Calculated properties

Sc2AsP (space group R-3m) was studied in DFT-PBEsol, where its atomic volume equals 19 Å³ per atom. C6H11AuCl2S3 (space group P212121) (uniaxial strain ∥ [001]: +1%) was studied in rVV10, where its atomic volume equals 12 Å³ per atom. Experimentally, unstrained C6H11AuCl2S3 (P212121) has a volume of 12.50 Å³/atom (173 K, diffraction). Within r2SCAN+rVV10, AcCdBiO (space group P4/nmm) is found to have an atomic volume of 25 Å³ per atom. C6H15N3O7 (space group P21) (at 3 GPa) was studied in rVV10, where its atomic volume equals 8 Å³ per atom. When C6H15N3O7 (P21) at ambient pressure is measured, the volume is 8.63 Å³/atom (98 K, diffraction). Within r2SCAN+rVV10, C20H13N3S (space group P-1) is found to have an atomic volume of 10 Å³ per atom. Within DFT-r2SCAN, La3Zn3Al2 (space group Cmcm) is found to have an atomic volume of 24 Å³ per atom. Within DFT-r2SCAN, chromium monogermanide (CrGe) (space group P213) is found to have an atomic volume of 15 Å³ per atom. Within DFT-r2SCAN, ussingite (Na2AlSi3O8(OH)) is found to have an atomic volume of 12 Å³ per atom. When Na2AlSi3O8(OH) (P-1) is measured, the volume is 12.48 Å³/atom (diffraction). Within DFT-r2SCAN, Ti6Ni5Pd (space group C2/m) is found to have an atomic volume of 14 Å³ per atom. Ce2PoO6 (space group P-3m1) was studied in DFT-r2SCAN, where its atomic volume equals 13 Å³ per atom. Cd3Be2O5 (space group Cmc21) was studied in DFT-r2SCAN, where its atomic volume equals 11 Å³ per atom. BaAg5Sn7 (space group Imm2) was studied in DFT-r2SCAN, where its atomic volume equals 24 Å³ per atom. NbSi2O6 (space group P-31m) was studied in SCAN+rVV10, where its atomic volume equals 9 Å³ per atom. Within r2SCAN+D3(BJ)-ATM, BaSrLa4Zn2O10 (space group I422) is found to have an atomic volume of 15 Å³ per atom. SnPb5S3Te3 (space group Cm) was studied in DFT-PBEsol, where its atomic volume equals 29 Å³ per atom. Within DFT-r2SCAN, Li5Cu2Ni3O10 (space group P-1) is found to have an atomic volume of 8 Å³ per atom. Within r2SCAN+rVV10, Ta3SiBi2 (space group P-1) (ISPIN = 1) is found to have an atomic volume of 22 Å³ per atom. Cu3Au-type NaPb3 was studied in DFT-r2SCAN, where its atomic volume equals 29 Å³ per atom. Experiment gives NaPb3 (Pm-3m) a volume of 29.13 Å³/atom (diffraction). Cs7Au5H2 (space group Immm) was studied in DFT-r2SCAN, where its atomic volume equals 38 Å³ per atom. Within DFT-r2SCAN, GdMgIn (space group P-62m) is found to have an atomic volume of 26 Å³ per atom. Within r2SCAN+rVV10, Ga3HfCl7 (space group Cm) is found to have an atomic volume of 27 Å³ per atom. Within revPBE+D3, EuPd2Si2 (space group I4/mmm) is found to have an atomic volume of 17 Å³ per atom. Within DFT-r2SCAN, Mg8Pd2Au (space group Immm) is found to have an atomic volume of 19 Å³ per atom. Cu2CdSnTe2S2 (space group Fmm2) was studied in HISS, where its atomic volume equals 25 Å³ per atom.